Calculated properties

At the r2SCAN+rVV10 level, ScZr2Cl7 (space group P312) shows a magnetic moment per atom of 0.00 μB/atom.
According to DFT-PBEsol, antifluorite Li2Se (at 3 GPa) has a compression modulus of 47 GPa.
According to DFT-PBE, CuAgCl2 (space group I-42d, #122) has a ρ_calc of 4.28 g/cm³, a formation energy ΔEcp relative to the most competing phases of 24 meV/atom and a crystal binding energy relative to isolated atoms of 2.67 eV atom⁻¹.
According to PET-OMAD-S (machine-learned potential), HfMoC (space group P3m1) has a ΔHf of -0.49 eV atom⁻¹.
At the AM05 level, hexagonal GaP shows an average volume per atom of 20.1 Å³/atom. Measurements on GaP (F-43m) find a volume of 20.24 Å³/atom (diffraction).
According to DFT-PBE, a neutral gold vacancy (VAu) in cubic Laves phase BiAu2 (Bi-rich case, periodic cell with 24 atoms) (remark: doubtful) has an E_form of 0.60 eV.
According to DFT-r2SCAN, SnS (space group P1, #1) has a magnetic moment per atom of 0.00 μB/atom.
According to DFT-r2SCAN, Zn2Pt3O8 (space group P4332) has a ρ_calc of 9.19 g/cm³, a formation energy ΔEcp relative to the most competing phases of 80 meV/atom and a crystal binding energy relative to isolated atoms of 4.16 eV atom⁻¹.